Computed values

Within r2SCAN+rVV10 shifted to the HSE06 gap, KHfH2Cl8 (P-1) is found to have a refractive index extrapolated to infinite wavelength of 1.80, a high-frequency dielectric constant of 3.23, a RI at 589 nm of 2.10, a double refraction at long wavelengths of 0.318, a birefringence at 589 nm of 0.977 and a threshold energy for direct absorption of 1 per micrometer of 2.00 eV.
Within r2SCAN meta-GGA, AlMnSi (Pnma) is found to have a rate of change of the top mode's frequency with pressure of 3.8 cm-1/GPa, a γ_i of the highest-frequency mode of 1.38, a min. Grüneisen γ (modes ≥ 50 cm-1) of 1.1 and a B_0 of 191 GPa.
Al4Hf3Pd2 (C2/m) was studied in r2SCAN meta-GGA, where its average interband ε₂ between 800 and 2500 nm equals 35.
A neutral V_Ag center in L12 AgCu3 (μ_Ag at the Ag-rich limit) was studied in r2SCAN meta-GGA, where its formation energy before relaxation equals 1.28 eV and its change in net magnetic moment equals 0.0 Bohr magnetons.
delta-tantalum oxynitride was studied in r2SCAN with spin–orbit coupling, where its ratio of electrical conductivity to relaxation time at 900 K without doping equals 3.5e-05 ×10¹⁸ per Ω m s.
GePdTi (Pnma) (biaxially strained by -1% in the (100) plane) was studied in DFT (PBEsol), where its mean atomic volume equals 15.0 Å3/atom. Experiment gives unstrained GePdTi (P-62m) a volume of 15.52 Å³/atom (293 K, diffraction).
Within r2SCAN+rVV10, amorphous Ge20Sb15Te37Se28 (remark: a learned potential made the glass; its conductivities tend to be high) is found to have a Cahill-Watson-Pohl minimum thermal conductivity at T = 300 K of 0.24 W/m-K, a Cahill–Pohl κ_min in the high-temperature limit of 0.24 W/m-K, a compressional wave velocity of 2.18 km s⁻¹ and a transverse elastic wave velocity of 1.16 km s⁻¹.
Fm-3m BaSe(100) on R-3m Ba3V2O8(01-12) was studied in r2SCAN+rVV10 with HSE06 band edges, where its ΔE_v (BaSe relative to Ba3V2O8) equals 2.57 eV and its ΔE_c (BaSe relative to Ba3V2O8) equals -0.102 eV.
Within r2SCAN meta-GGA, LaPd6Pt6 (Immm) is found to have an energy width ΔE of the hyperbolic window of 0.00 eV and an average interband ε₂ between 800 and 2500 nm of 59.
Within HSE06 hybrid DFT, V2OF7 (Pc) is found to have a maximum absolute site-projected moment within V spheres of 0.73 Bohr magnetons.
Within r2SCAN meta-GGA, LaO6SbSr2 (Pn-3) is found to have an energy above the ground-state hull of 36 meV atom⁻¹, a cohesive energy of the solid of 5.53 eV atom⁻¹, a calculated density of 5.76 g/cm3 and a formation energy per atom including spin-orbit coupling of -2.812 eV atom⁻¹. As measured, LaO6SbSr2 (cubic, Fm-3m) has a density of 5.91 g/cm³.
InS4Sb (C2/m) was studied in DFT (PBEsol), where its mean atomic volume equals 22.7 Å3/atom.
Ba3LaO12ReWZn (R3m) was studied in r2SCAN shifted to the HSE06 gap, where its threshold energy for direct absorption of 1 per micrometer equals 3.65 eV, its calculated offset of the absorption onset above the band gap equals 0.06 eV, its threshold energy for direct absorption of 10 per micrometer equals 3.78 eV, its direct absorption coefficient at 589 nm equals 0.00 per μm and its ideal solar cell efficiency η (thickness L = 0.5 μm, direct absorption) equals 0.7 %.
La on Sr's site in SrNH (Pnma) (in the growth that favours it most) was studied in r2SCAN with HSE06 band edges, where its ΔH_f (E_F = E_VBM + E_g/2) equals 0.06 eV.
Within r2SCAN with spin–orbit coupling, holes in YSF (P63/mmc) is found to have a Seebeck coefficient α for a doping density of 1e+18/cm³ at 300 K of 507 μV/K, a Seebeck coefficient α for a doping density of 1e+19/cm³ at 300 K of 314 μV/K, a Seebeck coefficient α for a doping density of 1e+20/cm³ at 300 K of 161 μV/K and a Seebeck coefficient α for a doping density of 1e+21/cm³ at 300 K of 47 μV/K.
An Al_i center in CoFe7 (Im-3m) was studied in r2SCAN meta-GGA (remark: with one Fe atom pushed out of its site, sensitive to the k-mesh), where its intercalation voltage for one added Al atom equals -1.46 V.
Within HISS, CdLaMgZn2 (I-4m2) (with the lattice vectors of MgLaZn2In) is found to have a density of states within about 0.2 eV of the Fermi energy of 0.700 states/eV per atom.
Within r2SCAN meta-GGA, Ag2PdIrF8 (P-1) is found to have an electron effective mass for density of states calculations of 26 m₀, a CB effective density of states at 300 K of 3.3e+21 cm^-3, a gap to the next-higher conduction band in the same spin channel of 0.77 eV, a m_h of 3.8 m₀, a hole DOS effective mass of 10 m₀ and a valence-band effective DOS at 300 K of 8e+20 cm^-3.
HfCrRuAl (F-43m) (+1.6% biaxial strain in the (111) plane) was studied in r2SCAN meta-GGA, where its total magnetic moment per atom equals 0.75 μ_B/atom.
Within r2SCAN+rVV10 with HSE06 band edges, Cl on Se's site in TlSbP2Se6 (P21) (site 2a at 0.09 0.7 0.23, in the growth that favours it most) is found to have a ΔH_f (E_F = E_VBM + E_g/2) of 0.74 eV.
Within r2SCAN meta-GGA, Ba3Bi4O12 (Im-3m) is found to have a Ba 5p orbital occupancy per atom of 5.9, a normalized first moment of the occupied Ba 5p projected density of states about E_F of -11.71 eV, a Bi 6s orbital occupancy per atom of 1.2, a normalized first moment of the occupied Bi 6s projected density of states about E_F of -9.33 eV, a Bi 6p orbital occupancy per atom of 1.1 and a normalized first moment of the occupied Bi 6p projected density of states about E_F of -5.04 eV.
Within r2SCAN+rVV10 with HSE06 band edges, a Cd_Hg center in Cd2HgS3 (Cmc2_1) (in the growth regime where the defect forms most readily) (remark: Its formation energy is below zero at every Fermi level, so either the crystal takes up this defect in bulk, or a competing phase that would limit it isn't listed) is found to have an energy of formation for net charge +2 with the electron chemical potential at the VBM of 0.85 eV and an energy of formation for net charge 0 with the electron chemical potential at the VBM of -0.11 eV.
Within r2SCAN meta-GGA, Cd3HgS4Sn4 (Cm) (remark: doubtful: it includes the strain energy of another functional's geometry) is found to have a mixing enthalpy with respect to P21/m HgSnS and P21/m CdSnS of -8.027 meV atom⁻¹.
Within r2SCAN meta-GGA, TaNbMn4 (F-43m) is found to have a Nb-projected spin moment magnitude from a calculation with spin-orbit coupling of 0.21 Bohr magnetons and a Mn-projected spin moment magnitude from a calculation with spin-orbit coupling of 2.44 Bohr magnetons.
Within HSE06 with spin–orbit coupling, a ZnCdSe (31.25% Zn)/Hg0.4375Zn0.25Mg0.3125Se heterostructure, coherently strained to (001)-oriented InP is found to have a ΔE_c (Hg0.4375Zn0.25Mg0.3125Se relative to Zn0.3125Cd0.6875Se) of -0.266 eV, a ΔE_v (Zn0.3125Cd0.6875Se relative to Hg0.4375Zn0.25Mg0.3125Se) of -0.0312 eV, a calculated band gap E_g of Zn0.3125Cd0.6875Se of 1.56 eV and a calculated band gap E_g of Hg0.4375Zn0.25Mg0.3125Se of 1.26 eV.
A Mg_Sr center in MgSb2Sr2 (Cmc2_1) (4a site (0, 0.03, 0), most favorable growth conditions for the defect) was studied in r2SCAN+rVV10 with HSE06 band edges, where its energy of formation for net charge 0 with the electron chemical potential at the VBM equals 0.85 eV and its energy of formation for net charge -1 with the electron chemical potential at the VBM equals 2.60 eV.
Hf2ON2 (I4/mmm) was studied in r2SCAN meta-GGA, where its orientation-averaged linear expansion coefficient α(300 K) equals 0.9 ppm/°C, its average linear CTE (300–1000 K) equals 1.9 ppm/°C, its coefficient of thermal expansion at 300 K in the full quasiharmonic approximation equals 0.9 ppm/°C, its Grüneisen parameter γ at 300 K equals 0.25, its (∂P/∂T)_V at 300 K equals 0.45 MPa/K and its zero-point volume expansion equals 0.43 % of volume.
Within r2SCAN meta-GGA, LaMoN3 (Ama2) is found to have a frequency of the lowest Γ-point optical mode (negative values denote imaginary frequencies) of 34.58 1/cm.
Within r2SCAN meta-GGA, zinc aluminate spinel (Fd-3m) is found to have a mean atomic volume of 9.4 Å3/atom. When it is measured, the volume is 9.46 Å³/atom (diffraction).
Within r2SCAN+rVV10, C14H18O12S2Zn (P-1) is found to have a shortest H–O distance of 0.97 Å, a shortest H–C distance of 1.08 Å, a shortest C–O distance of 1.23 Å, a nearest-neighbour C–C distance of 1.38 Å, a shortest O–S distance of 1.52 Å and a shortest Zn–O distance of 2.05 Å.
Within r2SCAN meta-GGA, Ba3InO6Rh (R-3c) is found to have an electron effective mass for density of states calculations of 0.49 m₀, a CB effective density of states at 300 K of 8.6e+18 cm^-3, an energy difference between the first and second conduction bands of 0.30 eV, a m_h of 3.9 m₀, a hole DOS effective mass of 9.7 m₀ and a valence-band effective DOS at 300 K of 7.6e+20 cm^-3.
B2Nb3Ti2 (Pmmn) was studied in r2SCAN meta-GGA, where its total magnetic moment per atom equals 0.00 μ_B/atom.